Formula  Space group  Case  Method  Volume [Å³ per atom]  observed
rock-salt AgCl  Fm-3m  -  DFT-r2SCAN  21  volume 21.33 Å³/atom (diffraction)
tetragonal HfPd9Si2  P4/mmm  -  DFT-PBEsol  14  -
L12 PtFe3  -  -  mBEEF  13  volume 14.49 Å³/atom (diffraction)
monoclinic BaSn2F6  C2/c  -  DFT-r2SCAN  17  -
monoclinic Li2B2Se5  C2/c  -  HSE06+D3  17  volume 18.25 Å³/atom (diffraction)
trigonal ordered SnS0.5Se1.5  P-3m1  -  DFT (LDA)  24  -
orthorhombic CsCeCdS3  Cmcm  -  r²SCAN+rVV10  30  -
cubic ZnTiF6  Fm-3m  -3% (001) biaxial strain  MS-PBEl  14  -